First-principles data

- BaTiO3 (11-20) (R3m)/Ca3BiN (110) (Pm-3m) interface: r2SCAN+rVV10 work of separation per unit area 1.01 J/m2, shortest interatomic distance across the interface 2.22 Å
- orthorhombic copper scandium zirconium selenide (CuScZrSe4) in Imma, No. 74: r2SCAN + spin-orbit coupling (remark: The undoped crystal's own electrons and holes change the coefficient by 10 μV/K or more up to 10¹⁹ per cm³ at 300 K, up to 10²⁰ at 600 K and up to 10²⁰ at 900 K, and the second set's often at heavier doping and lower temperature too. Those values, of which some even have their sign reversed, hang on the overlap, and on giving electrons and holes the same relaxation time. r2SCAN can close a real gap. HSE06 gives these bands a gap of 0.31 eV) conductivity-to-relaxation-time ratio (undoped, c direction, 300 K) 1.4 ×10¹⁸ per Ω m s, conductivity-to-relaxation-time ratio (undoped, c direction, 600 K) 3.0 ×10¹⁸ per Ω m s, conductivity-to-relaxation-time ratio (undoped, c direction, 900 K) 5.0 ×10¹⁸ per Ω m s
- rutile GeO2 in P42/mnm, As on Ge's site next to Sb on Ge's site: PBE0 binding energy (As_{Ge} (q = +1) + Sb_{Ge} (q = +1) ⇌ (As_{Ge}-Sb_{Ge}) (q = +2), positive means attraction) -0.33 eV, binding energy (As_{Ge} (q = -1) + Sb_{Ge} (q = +1) ⇌ (As_{Ge}-Sb_{Ge}) (q = 0), positive means attraction) 0.47 eV
- orthorhombic Ag4Zn2Al intermetallic in Cmmm, No. 65: DFT (r2SCAN) plasma frequency 6.69 eV, rms electron group velocity at E_F 9.89 ×10⁵ m/s, resistivity–mean free path product (ρλ) 11.5 ×10⁻¹⁶ Ω m², lowest Drude plasma frequency 6.14 eV, maximum plasma frequency 7.58 eV, ρλ product along the best axis 9.39 ×10⁻¹⁶ Ω m²
- cubic lead hafnium titanium oxide (Pb2HfTiO6) in Fm-3m, No. 225: DFT (r2SCAN) a-axis length 8.060 Å, ρ_calc 9.345 g/cm3, avg. NN distance r_NN 2.149 Å
- AgMgAsO4 in I-4, Mg on As's site: hybrid DFT (HSE06) E(0/-1) - E_VBM 1.51 eV, E_CBM - E(0/-1) 2.00 eV, E(-1/-2) - E_VBM 2.88 eV, E_CBM - E(-1/-2) 0.64 eV
- cubic PdAu intermetallic in Pm-3m, No. 221: DFT (r2SCAN) plasma frequency 6.24 eV, rms electron group velocity at E_F 6.17 ×10⁵ m/s, resistivity–mean free path product (ρλ) 9.52 ×10⁻¹⁶ Ω m²
- InSbS4 in Imma, (101) surface, ending in half a plane of Sb over 3 S: DFT (r2SCAN) calculated surface band gap 0.29 eV
- tetragonal barium yttrium platinum oxide (BaY2PtO5) in P4/mbm, No. 127: DFT (r2SCAN) bulk modulus B 150 GPa
- cubic Cs2LiGdAt6 in Fm-3m, No. 225: r2SCAN+rVV10 splitting between the top valence band and the next same-spin band 0.00 eV
- monoclinic In3UBr2Cl6 in C2/m, No. 12: hybrid DFT (HSE06) calculated bandgap energy 0.8 eV
- trigonal barium palladium rhodium oxide (BaPdRhO6) in P312, No. 149, at 300 K: DFT (r2SCAN) median v_g of heat-carrying phonons along the κ_max direction 2.0 km/s, median phonon scattering time for heat-carrying modes in the direction of best heat conduction 5.7 ps
- orthorhombic bismuthyl nitrate in Aem2, No. 39: r2SCAN and r2SCAN+rVV10 highest linear electro-optical (Pockels) coefficient 15.5 pm/V, max. electro-optic FOM (n³r) 131 pm/V, largest n³r divided by the dielectric constant along the field 6.28 pm/V
- orthorhombic In4SnPb3 intermetallic in C222, No. 21: AM05 cell volume per atom 28 Å³ per atom
- Cu8Au4In in Pmm2: DFT (r2SCAN) principal component of the electric field gradient at the indium site 17.7 ×10²¹ V/m², (V_xx − V_yy)/V_zz at the In site 0.24, size of the In NMR quadrupolar coupling C_Q 331 MHz, In NQR frequency ν_NQR (highest line) 55.0 MHz
- cubic iron niobium fluoride (FeNbF6) in Fm-3m, No. 225: PET-OMat-S (machine-learned potential) softest optical mode frequency at q = 0 (negative if unstable) 29.10 cm^-1
- orthorhombic Al2GeO5 in Cmcm, No. 63, at 300 K: DFT (r2SCAN) single-grain lattice thermal conductivity κ_l (a axis, 100 nm grain) 6.1 W/(m·K), intragrain lattice thermal conductivity along b for a grain size of 100 nm 5.3 W/(m·K), κ_L along c in a single 100 nm grain 6.5 W/(m·K)
- triclinic MnFeAu4Pd3 intermetallic in P-1, No. 2, P-1 order with 67% unlike pairs: DFT (r2SCAN) ΔE_f -0.2 eV per atom
- monoclinic copper niobium oxide (CuNb3O8) in P21/c, No. 14, Fe_{Nb} defect, site 4e at 0.25 0.75 0.42: r2SCAN with HSE06 band edges (remark: further charges may be stable) ZPL energy for hole capture by the -3 charge state 1.35 eV, lattice relaxation energy for hole capture by the -3 charge state 0.23 eV, mean phonon energy of the q → q + 1 hole-capture transition with q = -3 69 meV, HR factor S, lower limit (h⁺ capture, charge state -3) 3.4, ΔE_b (classical, nonradiative hole capture, q = -3) 1.34 eV, free-to-bound emission peak (radiative hole capture, initial q = -3) 1.12 eV
- orthorhombic AgAlTeS(011) in I212121, No. 24, terminated by S over Al, from the bulk band edges: hybrid DFT (HSE06) surface IP 6.1 eV
- Si2N2O (110) (Cmc21) on top of AlF3 (01-12) (R-3c): r2SCAN+rVV10 with HSE06 band edges valence band offset ΔE_v (positive if lower in AlF3) 7.98 eV, conduction band offset ΔE_c (positive if lower in AlF3) 3.88 eV
- tetragonal La2Ni4AgSn3 intermetallic in P-4m2, No. 115: DFT (r2SCAN) reflectance at 450 nm 43 %, reflectance at 550 nm 46 %, reflectance at 633 nm 53 %, reflectance at 650 nm 54 %
- tetragonal dysprosium nickel antimonide (DyNiSb2) in P4/nmm, No. 129: DFT-PBEsol DOS near E_F (about ±0.2 eV) 1.739 states/eV per atom, electron spin polarization in an energy window around E_F -64.94 %, largest local magnetic moment (spin contribution) 4.682 μB
- monoclinic cesium barium uranium selenide (Cs2Ba2USe6) in C2/m, No. 12: r2SCAN+rVV10 energy above the convex hull 72 meV/atom, cohesive energy of the solid 4.27 eV per atom, ρ_calc 4.75 g/cm3, ΔH_f (incl. SOC) -1.722 eV per atom
- tetragonal magnesium ditantalate in P42/mnm, No. 136: r2SCANh calculated minimum direct band gap 4.30 eV [measured: band gap 4.28 eV (absorption edge in optical transmission)]
- hexagonal LaPdBi intermetallic in P63/mmc, No. 194: r2SCAN+rVV10 imaginary part of the interband dielectric function at 3 eV 15, imaginary part of the interband dielectric function at 5 eV 8.3
- monoclinic La(OH)2F in P21/m, No. 11: r2SCAN + spin-orbit coupling energy separation of the spin-split valence bands 0.00 meV, valence-band linear Rashba/Dresselhaus spin-splitting coefficient 0.00 eV Å, conduction-band spin splitting 0.00 meV, coefficient α of the linear-in-k spin splitting in the conduction band 0.00 eV Å
- orthorhombic barium sulphate in Pnma, No. 62: DFT (r2SCAN) electron polaron coupling constant α 4.11, polaronic binding energy of a conduction electron 151 meV, conduction-band polaron mass 1.3 m_0, ⟨ħω_LO⟩ 35 meV
- orthorhombic lead hafnium sulfide (Pb2HfS4) in Pbam, No. 55: r2SCAN+rVV10 energy above the convex hull 28 meV/atom, cohesive energy of the solid 4.74 eV per atom, ρ_calc 6.99 g/cm3, ΔH_f (incl. SOC) -1.070 eV per atom
- hexagonal lanthanum manganese germanide (LaMnGe3) in P63/mmc, No. 194: DFT (r2SCAN) 4s-projected electron count per Ge site in the occupied bands 1.4, occupied Ge 4s band center relative to the Fermi level -8.76 eV, 4p-projected electron count per Ge site in the occupied bands 2.8, occupied Ge 4p band center relative to the Fermi level -3.22 eV
- tetragonal Hg2SnSiAs4 in I-4, No. 82, V_{As} (q = 0) defect, As-rich: r2SCAN+rVV10 formation energy without structural relaxation 2.54 eV, net magnetic moment change Δμ 0.0 μB
- tetragonal calcium hafnium phosphide (CaHfP) in P4/nmm, No. 129: DFT-PBEsol elastic tensor component C33 130.8 GPa, elastic tensor component C44 49.48 GPa, free-carrier plasma energy averaged over all directions 3.171 eV, ħω_p,ab 3.804 eV, ω_p ∥ c 1.109 eV, direction-averaged ρλ 25.19 10⁻¹⁶ Ω m²